Simulation summary

r²SCAN predicts that hexagonal CsZrO4B (No. 189) (temperature: 300) has a lattice thermal conductivity in its best direction at 300 K by the Boltzmann equation in r2SCAN of 6.70 W/(m K), a mean lattice thermal conductivity with one isotope of each element at 300 K by the Boltzmann equation in r2SCAN of 4.21 W/(m K), a share of the heat-carrying phonons' scattering that is by four-phonon collisions at 300 K by the Boltzmann equation in r2SCAN of 11 % and a free path beyond which half of the heat is carried at 300 K by the Boltzmann equation in r2SCAN of 6.9 nm.
As measured, LaC2 (I4/mmm) at ambient pressure has a volume of 16.95 Å³/atom (diffraction). GGA-PBEsol predicts that tetragonal lanthanum carbide (under 8 GPa pressure) has a volume of 15.4 Å³/atom.